Simulation summary

* CuBiSeTe (R-3m): r2SCAN+D3(BJ) calculated electronic band gap 0.61 eV
* SrSiN2 (I-42d), on the lattice of SrGeN2: DFT-r2SCAN calculated electronic band gap 3.53 eV [experimental value: unstrained SrSiN2 (P21/c): optical gap = 4.2 eV (roughly, at an unstated temperature)]